Calculated properties

When La₆CO₂N₃ (C2/m, #12) is calculated with r²SCAN, the Vzz(C) is -0.29 ×10²¹ V/m², the (Vxx − Vyy)/Vzz at the C site is 0.33, the Vzz(O) is 0.11 ×10²¹ V/m², the (Vxx − Vyy)/Vzz at the O site is 0.57, the magnitude of CQ(O) is 0.070 MHz and the highest NQR transition frequency for O is 0.020 MHz.

We ran r²SCAN on Ir₃Mg₃Y₂La (Amm2, #38) and found that its D(EF) is 0.51 per eV per atom.

When cristobalite-like GeSe₂ (I4̄2d, #122) is calculated with r²SCAN+rVV10 and r²SCAN, the largest longitudinal piezoelectric stress constant is 0.01 C/m2, the maximum longitudinal piezoelectric strain constant is 1.3 pC/N, the largest shear piezoelectric strain coefficient is 10.1 pC/N, the hydrostatic d coefficient magnitude is 0.0 pC/N, the highest longitudinal piezoelectric coefficient g is 14.9 mV m/N and the maximum k_t² is 0.0 %.

When Ag2SnTeSe2 (Cmc21) is calculated with HSE06+D3, the calculated smallest direct band-gap energy Eg,dir is 0.86 eV, the calculated density is 6.05 g/cm³ and the E_compound − E_competing phases is 86 meV atom⁻¹.

We ran r²SCAN on CdMgSi₂P₄ (I4̄, #82) (at 600 K) and found that its median mean free path of heat-carrying phonons is 120 nm, its median speed of heat-carrying phonons is 3.1 km/s and its median relaxation time τ of the heat carriers is 31 ps.

We ran r²SCAN on Pd4SnSi3 (Pm) and found that its B0 is 142 GPa.

When HfSi (Pnma) is measured, a = 6.889, b = 3.772, c = 5.223 Å (diffraction, on the paper's own axes). We ran r²SCAN on FeB-type HfSi and found that its a is 6.870 Å, its cell parameter along the b axis is 3.769 Å and its cell length c is 5.225 Å.

In the lab, GaS (P63/mmc) shows a band gap of 2.52 eV (layered hexagonal, photoconductivity spectroscopy). We ran G0W0 and the Wannier-Mott model, for the lowest exciton, which may be dark or indirect on β-GaS (on the r2SCAN+rVV10 structure) (remark: estimated for the indirect exciton, with the direct one at 3.07 eV, and with the binding by the Wannier–Mott model) and found that its calculated optical energy gap is 2.70 eV.